Simulation summary

r2SCAN+rVV10 predicts that elpasolite cesium sodium lanthanum chloride has a magnetic moment of 0.00 μB/atom.
r2SCAN predicts that Rh3Pd3SbAs2 in P-62m, no. 189 has a calculated band gap of 0.00 eV.
r2SCAN predicts that Cs3AgPb4 in Pmmn, no. 59 has a density of 6.01 g/cm³, an energy above competing phases of -6 meV/atom and a cohesive energy of 2.36 eV/atom.
HSE06+D3 gives UTeO6 in R-3, no. 148 a magnetic moment of 0.00 μB/atom.
PBEsol predicts that AgCuAl in P3m1, no. 156 has a lowest optical phonon at the zone centre (negative if imaginary) of 83.14 cm⁻¹, a resistivity from phonons at 300 K (in the basal plane) of 7.082 μΩ cm, a resistivity from phonons at 300 K (along c) of 5.952 μΩ cm, an electron-phonon coupling constant λ of 0.334 and an electrons' mean free path at 300 K of 14.59 nm.
LDA gives VCuBe4 in P3m1, no. 156 a density of 4.61 g/cm³ and a states at Fermi level of 0.33 per eV per atom.
Experimentally, TiO2 (P42/mnm) has an electronic permittivity of 7 (rutile, single crystal, direction not clearly stated) and a refractive index of 2.584 (rutile, at 618 nm). PBE gives rutile titanium dioxide a mean electronic relative permittivity of 7.924 and a long-wavelength refractive index (mean over directions) of 2.815.
When CoI2 (P-3m1) is measured, the formation enthalpy is -88.7 kJ/mol (298 K). r2SCAN+rVV10 predicts that α-cobalt(II) iodide in P-3m1, no. 164 has a formation energy of -0.24 eV/atom.
MACE-MPA-0 (machine-learned potential) predicts that Pd3Cu3Sn2 in P-6m2, no. 187 has an elastic constant C44 of 37.43 GPa, a Poisson's ratio (Hill average) of 0.347, a longitudinal speed of sound in a polycrystal of 4.084 km/s, a transverse speed of sound in a polycrystal of 1.976 km/s and an elastic Debye temperature of 264.3 K.
In the lab, NaAlSi3O8 (P-1) shows a volume of 12.69 Å³/atom (13 K, diffraction). r2SCAN gives NaAlSi3O8 in P-4, no. 81 a volume of 13.9 Å³/atom.
PET-OMAD-S (machine-learned potential) gives Li2CuGe in F-43m a longitudinal speed of sound in a polycrystal of 4.913 km/s, a transverse speed of sound in a polycrystal of 2.861 km/s and an elastic Debye temperature of 405.2 K.
r2SCAN predicts that SnGeO3 in P-31m has a density of 3.80 g/cm³, an energy above competing phases of 9 meV/atom and a cohesive energy of 4.79 eV/atom.